Simulation summary

ZrSSe (P3m1), +2.4% uniaxial strain along [11-20] by optB88-vdW → calculated VBM–CBM gap 0.6 eV; vs lab value: unstrained ZrSSe (alloy, P-3m1): band gap = 1.32 eV (optical absorption)